Simulation summary

- Y5Pb3 in P63/mcm: r²SCAN E_form -0.7 eV per atom; vs measured: formation enthalpy = -535.2 kJ/mol (direct isoperibol calorimetry)
- AgPb2IBr4 in C2/m: r²SCAN+rVV10 E_form -0.8 eV per atom
- Fr3HBrF in No. 12: r²SCAN E_form -1.6 eV per atom
- K3Ce3PaSe8 in No. 166: r²SCAN+rVV10 E_form -1.9 eV per atom
- ScZrRuZn in No. 216: r²SCAN E_form -0.5 eV per atom
- C12Cl8N4Se2 in No. 12: LDA (remark: doubtful: it includes the strain energy of another functional's geometry) E_form 0.2 eV per atom
- Sr(OH)2 in Pnma: BLYP E_form -1.9 eV per atom; vs measured: formation enthalpy = -959 kJ/mol, or -1.988 eV/atom (298 K)
- Co2Ag3Ni3 in No. 38: MACE-MPA-0 (machine-learned potential) E_form 0.2 eV per atom
- LaCu2 in No. 191: MACE-MPA-0 (a learned potential that was trained on PBE), at its own relaxed structure and not DFT's E_form -0.2 eV per atom
- TlAuSe in No. 63: r²SCAN E_form -0.3 eV per atom
- Cs24Pr7AlO24 in No. 8: PBEsol E_form -1.8 eV per atom
- Ca2Tm2Cu5O10 in No. 14: r²SCAN+U E_form -2.2 eV per atom
- ZnFeF5 in No. 2: r²SCAN+U E_form -2.6 eV per atom
- LuPd2Ge2 in No. 139: r²SCAN E_form -0.7 eV per atom
- TaRuP in No. 62: r²SCAN E_form -0.8 eV per atom
- LaCuZr2N4 in Cmcm: r²SCAN E_form -1.5 eV per atom
- Y2PdGa2 in C2/m: r²SCAN E_form -0.9 eV per atom
- CsKSe in P4/nmm: PET-OMAD-S+D3(BJ) (machine-learned potential) E_form -1.2 eV per atom
- orpiment (As2S3) in P21/c: r²SCAN+D3(BJ)-ATM E_form -0.2 eV per atom; vs measured: formation enthalpy = -91.61 kJ/mol (298 K, fluorine bomb calorimetry)
- RbLiHfF6 in No. 149: PET-MAD-S 1.6 (machine-learned potential) E_form -3.7 eV per atom
- PbFCl-type CaHCl in No. 129: r²SCAN+rVV10 E_form -1.8 eV per atom; vs measured: formation enthalpy = -504.2 kJ/mol (at 298 K)
- Cu7Al in No. 166: PBEsol E_form 0.0 eV per atom
- portlandite (Ca(OH)2), cell and ions relaxed in r2SCAN+rVV10: RPA E_form -2.0 eV per atom; vs measured: formation enthalpy = -235.8 kcal/mol (portlandite, 298 K)
- CuCrSnS4 in No. 74: r²SCAN E_form -0.7 eV per atom